r2SCAN+rVV10 run on RbHIBr (space group #6) finished: average Bader charge of Rb = 0.85 e, average Bader charge of H = 0.20 e, average Bader charge of I = -0.56 e, average Bader charge of Br = -0.49 e
r2SCAN+rVV10 run on BaSrBiF2 (space group #107) finished: reflectivity at 450 nm = 9 %, reflectivity at 550 nm = 43 %, reflectivity at 633 nm = 60 %, reflectivity at 650 nm = 61 %
r2SCAN run on Sr2PdAuIn4 (space group #38), (100) facet, a half layer of SrAu termination above In finished: E_vac − E_F = 2.86 eV
r2SCAN+rVV10 with HSE06 band edges run on CdInPS (space group #160), S antisite on the P site, at the chemical potential limit most favorable to the defect finished: ΔH_f (E_F = E_VBM + E_g/2) = -0.17 eV
r2SCAN run on Nb5Se4 (space group I4/m) (remark: metallic, and in good metals electrons carry most of the heat) finished: κ_e at 300 K (Wiedemann–Franz, PBEsol) = 9.2 W/mK, Pugh's ductility index (B/G) = 2.24, longitudinal wave velocity = 5.07 km/s, transverse sound velocity = 2.68 km/s, Debye sound velocity v_D = 2.99 km/s, Debye temp. = 334 K, minimum lattice thermal conductivity = 0.82 W/mK [expt.: Debye temperature 298 K (polycrystal, calorimetric, low-temperature heat capacity)]
HSE06 run on Sr8RhPa3F44 (space group #1) finished: theoretical energy band gap = 1.15 eV
r2SCAN+rVV10 run on C19H17ClO (space group #4) finished: carbon 2p occupation number per atom = 2.8, centre of gravity of the occupied C 2p states with respect to the top of the valence band = -4.87 eV, hydrogen 1s occupation number per atom = 0.7, centre of gravity of the occupied H 1s states with respect to the top of the valence band = -5.78 eV, oxygen 2p occupation number per atom = 4.2, centre of gravity of the occupied O 2p states with respect to the top of the valence band = -4.73 eV
HSE06 run on V3FeAs4 (space group Pm) finished: theoretical energy band gap = 0.00 eV
r2SCAN run on KLiU2S5 (space group #140) finished: magnitude of the Li quadrupole coupling constant = 0.072 MHz, highest ν_NQR(Li) = 0.036 MHz
r2SCAN+U+rVV10 run on Cs2MnGeCl6 (space group Fm-3m) finished: energy above the convex hull = 21 meV/atom, calculated density = 3.64 g cm⁻³
r2SCAN run on Sr2EuTeO6 (space group #14) finished: theoretical band gap including spin-orbit coupling = 0.00 eV
r2SCAN run on EuHfSi2O7 (space group #5) finished: theoretical minimum direct band gap = 0.86 eV, theoretical band gap including spin-orbit coupling = 0.60 eV